Computed values

r2SCAN+D4 run on Ga2SiS2 in P-3m1 finished: calculated bandgap energy = 1.33 eV
r2SCAN run on alpha-KHF2 in I4/mcm, tetragonal finished: calculated bandgap energy = 7.99 eV
r2SCAN run on In2S3 in Fddd, orthorhombic finished: calculated bandgap energy = 1.35 eV; vs lab value: In2S3 (I41/amd): band gap = 2.1 eV
r2SCAN+rVV10 run on La4IrS3 in Cmmm finished: calculated bandgap energy = 0.00 eV
LDA run on Zn2Rh4HfMg in P4/mmm, tetragonal finished: calculated bandgap energy = 0.00 eV
r2SCAN run on Ho2RuZn3 in R-3m (remark: 4f levels left out) finished: calculated bandgap energy = 0.00 eV
HSE06 run on AlGaIn2N4 in P-42m, tetragonal finished: calculated bandgap energy = 1.89 eV
HSE06 run on TiGaBa2S5 in Cmc21, orthorhombic finished: calculated bandgap energy = 2.04 eV
r2SCAN+SOC run on TmAgTe2 in P-421m finished: calculated bandgap energy = 0.00 eV
PBEsol run on PdLaAs in F-43m, cubic finished: calculated bandgap energy = 0.60 eV
rev-vdW-DF2 run on Ba2CdSeO6 in Fm-3m finished: calculated bandgap energy = 0.00 eV
r2SCAN+rVV10 run on baddeleyite-type NbON finished: calculated bandgap energy = 1.96 eV; vs lab value: NbON (P21/c): band gap = 2.1 eV (film)
HSE06 run on CdPb2SeSTe in Cm, monoclinic finished: calculated bandgap energy = 0.83 eV
HSE06 run on Be5BO5N in P3m1, trigonal finished: calculated bandgap energy = 8.61 eV
r2SCAN run on Fe6Ga2Al in P-3m1 finished: calculated bandgap energy = 0.00 eV
HSE06 run on C19H14Cl2N2O in P-1 finished: calculated bandgap energy = 2.57 eV
LDA run on NaF in I4/mmm, tetragonal finished: calculated bandgap energy = 5.26 eV; vs lab value: NaF (Fm-3m): band gap = 11.0 eV
HSE06 run on TlAgCoBr4 in I-4 finished: calculated bandgap energy = 3.12 eV
LDA run on Pb in Im-3m, -0.5% uniaxial strain along [001] finished: calculated bandgap energy = 0.00 eV; vs lab value: unstrained Pb (Fm-3m): band gap = 0 eV (a metal, no gap)
SCAN+rVV10 run on Bi2Se3 in P21/m, monoclinic finished: calculated bandgap energy = 1.05 eV; vs lab value: Bi2Se3 (rhombohedral, R-3m): band gap = 0.3 eV (single crystal)
HSE06 run on HgTi2Br4 in C2/m, monoclinic, (010) surface plane, 5.2 Å thick film finished: calculated bandgap energy = 1.36 eV
HSE06 run on MnYO3 in P21/m, monoclinic finished: calculated bandgap energy = 3.51 eV; vs lab value: MnYO3 (hexagonal, P63cm): optical gap = 1.28 eV (single crystal, 298 K, absorption edge)
HSE06 run on Bi2Sr2O5 in Ima2, orthorhombic finished: calculated bandgap energy = 2.68 eV
HSE06 run on C7H12Ag3N3O6S in P-1 finished: calculated bandgap energy = 3.84 eV